As1 Co6 Mn3 Sn2 (I4/mmm)
functional: r2SCAN
maximum on-site magnetic moment: 3.45 μB
net magnetization: 1.23 T
abs(P(EF)): 72 %
energy gain of the FM state over the most stable alternative spin configuration: 118 meV per magnetic atom

Ge1 Li2 Tl1 (Fm-3m)
functional: r²SCAN, for the best-conducting or the mean polarisation
first plasmon energy Ep (best-conducting or mean polarisation): 11.78 eV

Co3 Cr1 H3 O8 (Pm)
functional: r2SCAN
maximum on-site magnetic moment: 1.88 μB
net magnetization: 0.00 T
energy gain of the FM state over the most stable alternative spin configuration: -6 meV per magnetic atom

Pt2 S6 Sn1 (P-31m), -2% biaxial strain in the (0001) plane
functional: rev-vdW-DF2
calculated VBM–CBM gap: 1.22 eV

CsCl-type LuPd (Pm-3m)
functional: r2SCAN
V/N: 19.9 Å^3/atom
measured: volume 20.04 Å³/atom (diffraction)

Bi1 Br1 Se1 (Pnma)
functional: HSE06
calculated minimum direct energy gap: 2.37 eV
measured: Bi1 Br1 Se1 (Pnma): smallest direct gap 1.54 eV (film, room-temperature photoluminescence peak)

B2 Ni1 V1 (Pmma)
functional: PBE
formation energy: -0.45 eV/atom

As2 O3 (C2)
functional: r²SCAN+D4
calculated VBM–CBM gap: 3.76 eV
measured: As2 O3 (phase not stated): band gap 4.0 eV (approximate value)